DFT results

| compound | space group | system | functional | remark | result | experimental value |
|---|---|---|---|---|---|---|
| HfNi6Ge6 | P6/mmm | - | PET-OMat-S (machine-learned potential) | - | lowest optical phonon at the zone centre (negative if imaginary) -67.09 cm⁻¹ | - |
| Sr2InAl3 | Cm | - | DFT-r2SCAN | - | plasma frequency 2.48 eV; rms Fermi velocity 5.63 ×10⁵ m/s; resistivity times mean free path 49.1 ×10⁻¹⁶ Ω m²; lowest plasma frequency 1.93 eV; highest plasma frequency 3.09 eV; resistivity times mean free path along best axis 34.1 ×10⁻¹⁶ Ω m² | - |
| SrIn2As2 | P63/mmc | - | B3LYP | - | isotropic shear modulus 30.5 GPa; isotropic Young's modulus 74.1 GPa; isotropic Poisson's ratio 0.216; elastic constant C11 86.6 GPa; elastic constant C12 22.6 GPa; elastic constant C13 22.0 GPa | - |
| Ta2AlC | R3m | - | DFT (LDA) | doubtful: it includes the strain energy of another functional's geometry | formation energy -0.57 eV per atom | - |
| Mg5HfRh6 | Cmmm | - | DFT-r2SCAN | - | interband ε2 (0.5 eV) 61; interband ε2 (0.75 eV) 38; interband ε2 (1 eV) 21; interband ε2 (1.25 eV) 13; interband ε2 (1.5 eV) 14; interband ε2 (2 eV) 16 | - |
| chalcopyrite BeGeAs2 | - | - | DFT-r2SCAN | - | gap slope with pressure -18.6 meV/GPa; calculated gap slope with log volume 1.43 eV; calculated least direct gap slope with log volume 1.64 eV; hydrostatic bulk modulus 77.0 GPa | - |
| BaNb2O6 | Pbam | N on O's site, site 4h at 0.11 0.8 0.5, in the growth that favours it most | r2SCAN with HSE06 band edges | - | formation energy with Fermi level at valence band top (charge 0) 2.59 eV; formation energy with Fermi level at valence band top (charge -1) 4.23 eV | - |
| Ca8Pd5Pt | I-4 | - | DFT-r2SCAN | - | plasma frequency 3.11 eV; rms Fermi velocity 5.47 ×10⁵ m/s; resistivity times mean free path 28.6 ×10⁻¹⁶ Ω m² | - |
| CrSb(10-10) [P63/mmc] deposited on Si3Ge(210) [P-4m2] [diamond structure (310)] | - | - | r2SCAN+rVV10 | - | shortest distance across 2.55 Å; interface dipole 0.01 eV | - |
| KBe2BO3F2 | R-3c | - | DFT-r2SCAN | - | volume 11.6 Å³ per atom | volume 11.77 Å³/atom (298 K, diffraction) |
| ScFeZn | Imma | - | DFT-r2SCAN | - | states at the Fermi level 0.64 per eV per atom | - |
| TaCuAl | P-62m | - | DFT-PBEsol | - | lowest optical phonon at the zone centre (negative if imaginary) 91.97 cm⁻¹ | - |
| CrSeS | P63mc | temp. 600 K | r2SCAN+rVV10 | - | median free path (heat carriers) 50 nm; median speed (heat carriers) 2.9 km/s; median lifetime (heat carriers) 12 ps | - |
| Sr3Be2O5 | P21/c | - | DFT-r2SCAN | - | electronic permittivity by r2SCAN 3.18 | - |
| Na3Ag3CdCl8 | R-3m | - | DFT-r2SCAN | - | field gradient Vzz (Na) 0.16 ×10²¹ V/m²; field gradient's asymmetry (Na) 0.08; quadrupole coupling size (Na) 0.402 MHz; highest NQR line (Na) 0.201 MHz; field gradient Vzz (Ag) -0.82 ×10²¹ V/m²; field gradient's asymmetry (Ag) 0.17 | - |
| 4H-silicon carbide | - | As-C pair (As_{Si}–C_{i}) | DFT-HSE06 | another spin is within 0.1 eV | net spin moment (charge +1) 2 μB | - |